DFT results

γ-indium(II) selenide (R3m, no. 160) | BLYP (remark: it relaxed far from the starting structure) | unit-cell parameter a: 4.212 Å | unit-cell parameter c: 42.017 Å [observed: a = 4 Å (rhombohedral, X-ray diffraction)]
Pd5AuCu8 (Amm2) | r²SCAN | unit-cell parameter a: 4.038 Å | unit-cell edge length b: 4.043 Å | crystal density: 11.14 g cm⁻³ | average nearest-neighbor distance ⟨d<sub>NN</sub>⟩: 2.515 Å | shortest bond length from Cu to its first coordination sphere: 2.447 Å | largest Cu–ligand distance in the first coordination shell: 2.857 Å
monoclinic Y<sub>6</sub>Te<sub>3</sub>Se<sub>2</sub> (C2/m, no. 12) | r²SCAN | unit-cell parameter a: 7.182 Å | unit-cell edge length b: 4.147 Å | unit-cell parameter c: 20.97 Å
trigonal Zn<sub>2</sub>SrSb<sub>2</sub> (P-3m1, no. 164), uniaxial strain ∥ [1-100]: +2.4% | r²SCAN | unit-cell parameter a: 4.587 Å | unit-cell parameter c: 7.690 Å | crystal density: 5.556 g cm⁻³ | average nearest-neighbor distance ⟨d<sub>NN</sub>⟩: 2.844 Å | shortest bond length from Zn to its first coordination sphere: 2.717 Å | largest Zn–ligand distance in the first coordination shell: 2.785 Å [observed: unstrained Zn2SrSb2 (P-3m1): a = 4.503, c = 7.721 Å (polycrystal)]
fergusonite yttrium orthoniobate (C2/c, no. 15), Cd<sub>Nb</sub> center, 1 out of 4 | HSE06 | unit-cell parameter a: 7.603 Å | unit-cell edge length b: 11.09 Å | unit-cell parameter c: 5.387 Å | avg. dopant–NN distance (4 neighbors): 2.210 Å | volume change per atom: 2.059 %
rhombohedral Al<sub>2</sub>Ga<sub>5</sub>P<sub>3</sub>Sb<sub>4</sub> (R3m, no. 160), (0001) biaxial strain, ε = +3% | r²SCAN | unit-cell parameter a: 4.267 Å | unit-cell parameter c: 70.14 Å | crystal density: 4.427 g cm⁻³ | average nearest-neighbor distance ⟨d<sub>NN</sub>⟩: 2.506 Å | shortest bond length from Sb to its first coordination sphere: 2.627 Å | largest Sb–ligand distance in the first coordination shell: 2.657 Å
CrAu2 (Pnma), at 3 GPa | GGA-PBEsol | unit-cell parameter a: 4.887 Å | unit-cell edge length b: 4.622 Å | unit-cell parameter c: 8.382 Å | crystal density: 15.64 g cm⁻³ | average nearest-neighbor distance ⟨d<sub>NN</sub>⟩: 2.760 Å | shortest bond length from Au to its first coordination sphere: 2.742 Å
ZrSe3 (P21/m), -1% uniaxial strain along [010] | r2SCAN+D3(BJ) | unit-cell parameter a: 5.436 Å | unit-cell edge length b: 3.721 Å | unit-cell parameter c: 9.507 Å | crystal density: 5.714 g cm⁻³ | average nearest-neighbor distance ⟨d<sub>NN</sub>⟩: 2.536 Å | shortest bond length from Se to its first coordination sphere: 2.346 Å [observed: ZrSe3 (monoclinic quasi-1D ZrSe3, P21/m): a = 5.415, b = 3.753 Å (300 K, powder XRD, on the paper's own axes)]
Na3Li(SO4)2·6H2O (R3c) | vdW-DF2 | unit-cell parameter a: 8.525 Å | unit-cell parameter c: 30.515 Å [observed: a = 8.44, c = 30.19 Å]
orthorhombic ZnCu<sub>2</sub>SiS<sub>2</sub>Se<sub>2</sub> (Fmm2, no. 42), pressurized to 4 GPa | HSE06 | unit-cell parameter a: 7.438 Å | unit-cell edge length b: 7.585 Å | unit-cell parameter c: 10.71 Å | crystal density: 4.865 g cm⁻³ | average nearest-neighbor distance ⟨d<sub>NN</sub>⟩: 2.226 Å | shortest bond length from Si to its first coordination sphere: 2.140 Å
rhombohedral AlIn<sub>6</sub>Sb<sub>7</sub> (R3m, no. 160) | r²SCAN | unit-cell parameter a: 4.600 Å | unit-cell parameter c: 78.80 Å | crystal density: 5.409 g cm⁻³ | average nearest-neighbor distance ⟨d<sub>NN</sub>⟩: 2.800 Å | shortest bond length from In to its first coordination sphere: 2.825 Å | largest In–ligand distance in the first coordination shell: 2.848 Å
Si2S3O (C2), +1% biaxial strain in the (010) plane | HSE06 | unit-cell parameter a: 9.744 Å | unit-cell edge length b: 5.680 Å | unit-cell parameter c: 5.317 Å | crystal density: 2.199 g cm⁻³ | average nearest-neighbor distance ⟨d<sub>NN</sub>⟩: 1.881 Å | shortest bond length from S to its first coordination sphere: 2.118 Å
triclinic SnInCuTe<sub>3</sub>Se (P1, no. 1) | r²SCAN | unit-cell parameter a: 6.018 Å | unit-cell edge length b: 6.049 Å | unit-cell parameter c: 7.385 Å | crystal density: 5.685 g cm⁻³ | average nearest-neighbor distance ⟨d<sub>NN</sub>⟩: 2.561 Å
orthorhombic ordered In<sub>0.5</sub>Al<sub>0.5</sub>As (Amm2, no. 38), S<sub>As</sub> center (next to 1 As), 1 out of 18 | GGA-PBEsol | unit-cell parameter a: 15.79 Å | unit-cell edge length b: 5.334 Å | unit-cell parameter c: 5.824 Å | mean distance between the dopant and the closest atom: 2.437 Å | volume change per atom: -0.359 %
orthorhombic CuSe<sub>3</sub>Br (Pmna, no. 53) | HSEsol | unit-cell parameter a: 14.183 Å | unit-cell edge length b: 4.625 Å | unit-cell parameter c: 7.552 Å [observed: a = 14.363, b = 4.488, c = 7.696 Å (diffraction, on the paper's own axes)]
4Ha-tantalum(IV) selenide, Sn<sub>Se</sub> center (site 1 of 4), 1 out of 32 | r2SCAN+D3(BJ) (remark: doubtful: the cells may differ in a second way, such as a distortion that only some of them made, so their differences needn't come from the stated change) | unit-cell parameter a: 3.452 Å | unit-cell parameter c: 25.53 Å | volume change per atom: -0.369 %
wurtz-stannite GaCd<sub>2</sub>AgS<sub>4</sub> | HSE06+D3 | unit-cell parameter a: 8.084 Å | unit-cell edge length b: 6.842 Å | unit-cell parameter c: 6.566 Å [observed: a = 8.139, b = 6.939, c = 6.601 Å (293 K, diffraction, on the paper's own axes)]
monoclinic C<sub>20</sub>H<sub>18</sub> (C2, no. 5), (001) biaxial strain, ε = +1.2% | HSE06+D3 | unit-cell parameter a: 12.10 Å | unit-cell edge length b: 4.622 Å | unit-cell parameter c: 13.18 Å | crystal density: 1.252 g cm⁻³ | average nearest-neighbor distance ⟨d<sub>NN</sub>⟩: 1.116 Å | shortest bond length from C to its first coordination sphere: 1.083 Å [observed: C20H18 (C2): a = 12.057, b = 4.742, c = 13.08 Å (single crystal, 130 K, single-crystal X-ray diffraction, on the paper's own axes)]
rock-salt ScN (Fm-3m) | GGA-PBEsol | unit-cell parameter a: 4.466 Å [observed: a = 4.5 Å (rock salt)]
tetragonal In<sub>2</sub>SbBi (I-42d, no. 122) | r²SCAN | unit-cell parameter a: 6.656 Å | unit-cell parameter c: 13.30 Å | crystal density: 6.314 g cm⁻³ | average nearest-neighbor distance ⟨d<sub>NN</sub>⟩: 2.865 Å
orthorhombic BiSF (Pnma, no. 62) | r2SCAN+D3(BJ) | unit-cell parameter a: 6.696 Å | unit-cell edge length b: 3.915 Å | unit-cell parameter c: 8.568 Å | crystal density: 7.690 g cm⁻³ | average nearest-neighbor distance ⟨d<sub>NN</sub>⟩: 2.492 Å | average distance from Bi to its 6 nearest neighbors: 2.614 Å
VFe2Ni3 (P4/mmm), +2.4% biaxial strain in the (001) plane | GGA-PBEsol | unit-cell parameter a: 2.532 Å | unit-cell parameter c: 10.51 Å | crystal density: 8.350 g cm⁻³ | average nearest-neighbor distance ⟨d<sub>NN</sub>⟩: 2.493 Å | shortest bond length from Ni to its first coordination sphere: 2.482 Å | largest Ni–ligand distance in the first coordination shell: 2.541 Å
LaO2 (P-1) | r²SCAN | unit-cell parameter a: 3.950 Å | unit-cell edge length b: 6.022 Å | unit-cell parameter c: 6.982 Å | crystal density: 5.827 g cm⁻³ | average nearest-neighbor distance ⟨d<sub>NN</sub>⟩: 2.157 Å
orthorhombic silicon(IV) selenide | HSE06 | unit-cell parameter a: 6.637 Å | unit-cell edge length b: 11.359 Å | unit-cell parameter c: 5.890 Å [observed: a = 5.998 Å (structure determination, on the paper's own axes)]
MoPt2-type Pt<sub>2</sub>V | r²SCAN | unit-cell parameter a: 2.730 Å | unit-cell edge length b: 3.823 Å | unit-cell parameter c: 8.363 Å [observed: a = 2.724 Å (X-ray powder diffraction, on the paper's own axes)]
trigonal SnPb<sub>2</sub>SeTe<sub>2</sub> (P3m1, no. 156) | r²SCAN | unit-cell parameter a: 4.499 Å | unit-cell parameter c: 11.01 Å
orthorhombic Al<sub>6</sub>Mn (Cmcm, no. 63) | r²SCAN | unit-cell parameter a: 7.472 Å | unit-cell edge length b: 6.396 Å | unit-cell parameter c: 8.759 Å [observed: a = 7.552, b = 6.498, c = 8.87 Å (on the paper's own axes)]
tetragonal Sn<sub>2</sub>YMg (P4/mmm, no. 123) | r²SCAN | unit-cell parameter a: 4.755 Å | unit-cell parameter c: 4.363 Å
trigonal SnGeSiO<sub>6</sub> (P312, no. 149), (0001) biaxial strain, ε = -1.5% | r²SCAN | unit-cell parameter a: 4.691 Å | unit-cell parameter c: 4.451 Å | crystal density: 6.176 g cm⁻³ | average nearest-neighbor distance ⟨d<sub>NN</sub>⟩: 1.815 Å | shortest bond length from Sn to its first coordination sphere: 2.074 Å | largest Sn–ligand distance in the first coordination shell: 2.074 Å
Sc2Fe2CSn2 (C2/m), spins ferromagnetic | r²SCAN | unit-cell parameter a: 11.19 Å | unit-cell edge length b: 3.387 Å | unit-cell parameter c: 7.411 Å | crystal density: 6.208 g cm⁻³ | average nearest-neighbor distance ⟨d<sub>NN</sub>⟩: 2.253 Å | β (conventional cell): 120.8 °
orthorhombic ordered PbSe<sub>0.6</sub>Te<sub>0.4</sub> (Immm, no. 71), pressurized to 2 GPa | r²SCAN | unit-cell parameter a: 4.411 Å | unit-cell edge length b: 6.257 Å | unit-cell parameter c: 22.04 Å | crystal density: 8.342 g cm⁻³ | average nearest-neighbor distance ⟨d<sub>NN</sub>⟩: 3.078 Å | shortest bond length from Se to its first coordination sphere: 3.036 Å
tetragonal W<sub>4</sub>VSi<sub>3</sub> (I4/mcm, no. 140) | r²SCAN | unit-cell parameter a: 9.608 Å | unit-cell parameter c: 4.820 Å | crystal density: 12.99 g cm⁻³ | average nearest-neighbor distance ⟨d<sub>NN</sub>⟩: 2.506 Å | minimum atomic pair distance r<sub>min</sub>: 2.410 Å